r2SCAN gives a NaLiGa2Te4(1 0 0) slab (I-4, No. 82) (13.5 Å thin film) a calculated bandgap energy of 1.8 eV.

r2SCAN gives SrYbF4 (I41/amd) a density of 6.15 g cm⁻³, an energy above the convex hull of competing phases of 6 meV per atom and a cohesive energy of 5.35 eV/atom.

PBEsol predicts that Ti2O3 (titanium sesquioxide) (Pbcn, No. 60) has an atomic volume of 10 Å3/atom. When Ti2O3 (R-3c) is measured, the volume is 10.53 Å³/atom (diffraction).

r2SCAN gives LiIO4 (lithium metaperiodate) (P21/c, No. 14) a density of 4.93 g cm⁻³, an energy above the convex hull of competing phases of 121 meV per atom and a cohesive energy of 3.08 eV/atom.

r2SCAN predicts that ZrNiSiH (P3m1) has an atomic volume of 12 Å3/atom.

r2SCAN predicts that SrPd2Zn2 (I4/mmm, No. 139) has an intrinsic resistivity at 300 K of 12 uOhm cm.

PET-OMat-S+D3(BJ) (machine-learned potential) gives a 2D form of δ-gallium(II) selenide (P63mc, No. 186) (2 layers thick) a cleaving energy of 0.3 J/m².

SevenNet-0 (machine-learned potential) predicts that Sr2ZrRuO6 (P4/mmm, No. 123) has a minimum optical phonon frequency ω_min at the Γ point (imaginary modes negative) of -78.94 1/cm.

HSE06 predicts that Na2TiO3 (P-1) has an enthalpy of formation of -2.5 eV/atom. Experimentally, Na2TiO3 (phase not stated) has a formation enthalpy of -1576.1 kJ/mol (298 K).

PBE+D3(BJ) gives a 2D form of YInTe2Cl2 (Pc, No. 7) (1 monolayer) a cleaving energy of 0.2 J/m².

PBE gives a neutral Zn vacancy (next to 3 S and 1 Se) in MgZnSSe (P3m1, No. 156) (48-site supercell, all Δμ = 0 relative to the elemental phases) a defect formation enthalpy ΔH_f of 4.0 eV.

r2SCAN predicts that PtSi51 (P1) has an atomic volume of 20 Å3/atom.

PET-OMAD-S (machine-learned potential) gives TlBiTe2 (C2/m) a K_0 of 32 GPa.

r2SCAN gives w-BN (P63mc) (-3.6% biaxial strain in the (10-10) plane) a calculated minimum vertical band gap of 8.251 eV. In experiments on BN (hexagonal (layered), P63/mmc), the smallest direct gap is 6.42 eV (film, 300 K, photocurrent excitation spectroscopy).

r2SCAN predicts that MoSi2-type Ti2Pd (I4/mmm, No. 139) (biaxial ε_∥ = +1.5%, (001) plane) has a density of states within about 0.2 eV of the Fermi energy of 0.578 states/eV per atom, an average Fermi velocity of 4.506 10⁵ m/s, a Drude plasma energy ħω_p averaged over directions of 4.536 eV, a bare in-plane plasma frequency ω_p,ab of 4.881 eV, a bare c-axis plasma frequency ω_p,c of 3.752 eV and a product of resistivity and electron mean free path, averaged over directions of 11.50 10⁻¹⁶ Ω m².

Boltzmann transport at a constant relaxation time (r2SCAN's bands fitted to HSE06's, with spin-orbit coupling) predicts that CaGeTe2 (Pm, No. 6) has a hole conductivity effective mass m*_c (p = 10²⁰ cm⁻³, T = 600 K) of 0.33 m_e, a constant-relaxation-time thermoelectric power for 10²⁰ holes/cm³ at 600 K of 162 μV K⁻¹, an n-type PF_best/PF_worst at 600 K and the optimal doping for the best axis of 2.3, a p-type power factor anisotropy at 600 K (best-axis peak over worst-axis value at the same doping) of 23.9, a Fermi surface complexity factor at 600 K for an electron concentration of 10²⁰ cm⁻³ of 3.4 and a p-type Fermi surface complexity factor N_v*K* at 10²⁰ cm⁻³ and 600 K of 3.3.

MACE-MPA-0+D3(BJ) (machine-learned potential) predicts that a 2D form of Sb4S3Se3 (Pmc21, No. 26) (1 monolayer) has a cleaving energy of 0.6 J/m².

r2SCAN gives UCoB4 (Pbam) an enthalpy of formation of -0.5 eV/atom.

r2SCAN predicts that RbNdO2 (R-3m, No. 166) has a density of 5.75 g cm⁻³ and an energy above the convex hull of competing phases of -109 meV per atom.

PBEsol gives AlTaO4 (P2/c) a magnetic moment per atom of 0.0 μB per atom.

r2SCAN+rVV10 predicts that KSbS3 (Amm2, No. 38) has an atomic volume of 30 Å3/atom.

r2SCAN+rVV10 gives Cs3Pt2AuGe2 (Cmcm, No. 63) a density of 6.62 g cm⁻³, a cohesive energy of 3.67 eV/atom and a N(E_F) of 0.20 per eV per atom.

HSE06 gives elpasolite Cs2NaYBr6 an enthalpy of formation of -2.0 eV/atom.

rev-vdW-DF2 predicts that TaSCl (R3m, No. 160) has a density of 6.73 g cm⁻³ and an energy above the convex hull of competing phases of 60 meV per atom.

r2SCAN+rVV10 gives YSc2Se3Cl3 (P2/c) a conduction-band effective mass of 1.84 m_e.

r2SCAN+rVV10 predicts that RbCl4 (I41/amd, No. 141) has an enthalpy of formation of -0.8 eV/atom.

PBE predicts that Hf2SbN2 (I4/mmm, No. 139) has an enthalpy of formation of -1.1 eV/atom.

r2SCAN predicts that NaLi5Sb2 (R3m, No. 160) has a density of 3.23 g cm⁻³, an energy above the convex hull of competing phases of 76 meV per atom and a cohesive energy of 2.40 eV/atom.

HSE06@PBE predicts that GaBiO4 (P3121, No. 152) (+3% biaxial (0001) strain at constant perpendicular cell length) has a calculated minimum vertical band gap of 2.483 eV.

a learned potential, quasi-harmonic to first order, on a structure that the potential relaxed and DFT didn't predicts that CaGeN2 (Pna21) has an α_L (directional avg., 300 K, ML potential) of 7.1 ppm/K, a mean linear thermal expansion coefficient from 300 to 1000 K predicted by a machine-learning potential of 8.4 ppm/K, a thermodynamic Grüneisen parameter at 300 K computed with a machine-learned interatomic potential of 0.77, a (∂P/∂T)_V at 300 K from a machine-learned interatomic potential of 1.75 MPa/K, a linear thermal expansion coefficient along the a axis at 300 K from a machine-learning potential of 11.6 ppm/K and a MLIP-predicted axial thermal expansion coefficient α_b at 300 K of -2.9 ppm/K.

r2SCAN+rVV10 gives MoO2F (Cmcm) a magnetic moment per atom of 0.0 μB per atom.

r2SCAN predicts that YRhBi (P-62m, No. 189) has a density of 9.97 g cm⁻³, an energy above the convex hull of competing phases of -22 meV per atom, a cohesive energy of 4.77 eV/atom and a N(E_F) of 0.51 per eV per atom.